Values from experiment

By experiment, one obtains for KN3 (tetragonal, I4/mcm, Z = 4, single crystal, X-ray diffraction) a volume of the unit cell of 266 Å³.
Measurements on SnTaS2 (P63/mmc, Z = 2, 295 K) yield a volume of the unit cell of 165 Å³.
By experiment, one obtains for CsAu (Pm-3m, Z = 1, 293 K, diffraction) a volume of the unit cell of 77 Å³.
Measurements on KHg2SCl3O3 (Cmc21, 40 atoms per cell) yield a volume of the unit cell of 876 Å³.
Measurements on NiH4C6N2Cl2 (Pnma, 60 atoms per cell, 298 K, diffraction) yield a volume of the unit cell of 791 Å³.
Measurements on Rb (α, cI2, Im-3m, 2 atoms per cell, 298 K) yield a volume of the unit cell of 186 Å³.
By experiment, one obtains for CoH7C3NO6 (P63, 108 atoms per cell, 30 K, diffraction) a volume of the unit cell of 1130 Å³.
By experiment, one obtains for C20H17NO8S2 (P1, Z = 1, 294 K, diffraction) a volume of the unit cell of 540 Å³.
By experiment, one obtains for Cs2NaTmCl6 (cubic elpasolite, Fm-3m, Z = 4, powder, 10 K, elastic neutron diffraction) a volume of the unit cell of 1190 Å³.
By experiment, one obtains for NH4BF4 (cubic, F-43m, Z = 4, high-temperature phase, above 236 C) a volume of the unit cell of 430 Å³.
Measurements on FeSb2O4 (P42/mbc, 28 atoms per cell, diffraction) yield a volume of the unit cell of 437 Å³.
By experiment, one obtains for LuSi2Ru2 (I4/mmm, 10 atoms per cell, diffraction) a volume of the unit cell of 161 Å³.
By experiment, one obtains for GaH12C4NCl4 (Pbcm, 88 atoms per cell, 180 K, diffraction) a volume of the unit cell of 1150 Å³.